Calculated properties

r2SCAN+rVV10 run on BaCu2Sb2 (barium copper antimonide) [I4/mmm] finished: formation enthalpy = -0.52 eV/atom
r2SCAN+U run on ZnWMoO4 (zinc tungsten molybdenum oxide) [Ima2] finished: largest atom-resolved magnetic moment = 1.70 Bohr magnetons, volume magnetization μ_0M = 0.00 T
PBEsol+DMFT at 600 K, paramagnetic run on Cu2FeI4 [I-42m], double counting: following, kelvin: 600 finished: DMFT band gap in the paramagnetic phase = 1.8 eV, maximum persistent local magnetic moment along one axis in the paramagnetic state (DMFT) = 3.9 Bohr magnetons, maximum DMFT instantaneous local moment √⟨m_z²⟩ = 3.90 Bohr magnetons
DFT-r2SCAN run on Sm2Zr3F16 [P422] (remark: 4f moments left out) finished: total magnetic moment per atom = 0.00 μB/atom
DFT-r2SCAN run on EuIrZn2Sb (europium iridium zinc antimonide) [I4mm] finished: theoretical density = 9.36 g/cc, E_coh per atom = 3.44 eV/atom, D(E_F) = 0.62 per eV per atom
PBEsol, for the best-conducting or the mean polarisation run on LiSrPo3 [Cmcm], wavelength: 633, thickness: 10 finished: lowest plasmon energy for the most conductive or the average polarisation = 2.36 eV
DFT-r2SCAN run on IrBiAs (iridium bismuth arsenide) [P2_1/c] finished: volume = 21.2 Å^3/atom
VASP (LDA) run on Si:P (30 nm, 1×10²¹ cm⁻³) on Si:B (1×10¹⁸ cm⁻³) annealed 0.012 s at 1250 °C with interstitial ratio C_I/C_I* = 0.48 finished: advance of the dopant front during drive-in = 13.3 nm, sheet resistance R_sq = 135 Ω/sq, profile abruptness at X_j = 1.38 nm/decade, active dopant conc. (surface) = 41.8 10¹⁹ cm⁻³
DFT-r2SCAN run on MnPdZn intermetallic [I4mm] finished: volume = 14.5 Å^3/atom
DFT-PBE run on CeEuPt2 intermetallic [Fm-3m] finished: largest atom-resolved magnetic moment = 6.66 Bohr magnetons, volume magnetization μ_0M = 0.98 T, abs(P(E_F)) = 78 %, ferromagnetic stabilization energy relative to the lowest competing magnetic order = 1 meV per magnetic atom
DFT (LDA) run on rock-salt AgCl [Fm-3m], +3% uniaxial strain along [001] finished: static ε_r = 13.0 [experimental value: unstrained AgCl (rock salt, Fm-3m): static permittivity = 11.5]
r2SCAN+U run on double perovskite Ca2CrSbO6 finished: formation enthalpy = -2.64 eV/atom
r2SCAN+rVV10 run on Sr19Sn5Te24 (strontium tin telluride) [Pm] finished: total magnetic moment per atom = 0.00 μB/atom
DFT-PBEsol run on orthorhombic iron diselenide, at 6 GPa finished: unit cell dimension a = 4.658 Å, lattice constant b = 5.625 Å, lattice constant c = 3.503 Å, theoretical density = 7.734 g/cc, average distance from each atom to its closest neighbor = 2.298 Å, minimum first-shell distance around Fe = 2.298 Å [experimental value: FeSe2 (Pnnm): a = 4.788, b = 5.778, c = 3.582 Å (198 K, diffraction, on the paper's own axes); FeSe2 (Pnnm) at ambient pressure: density = 7.134 g/cm³ (300 K)]
DFT-HSE06 run on post-perovskite calcium stannate finished: theoretical smallest direct band-gap energy E_g,dir = 4.33 eV
DFT (LDA) run on GaBAs2 [P-4m2], -2.4% uniaxial strain along [110] finished: strain energy = 3.997 meV atom⁻¹, σ (uniaxial, tension positive) = -2.881 GPa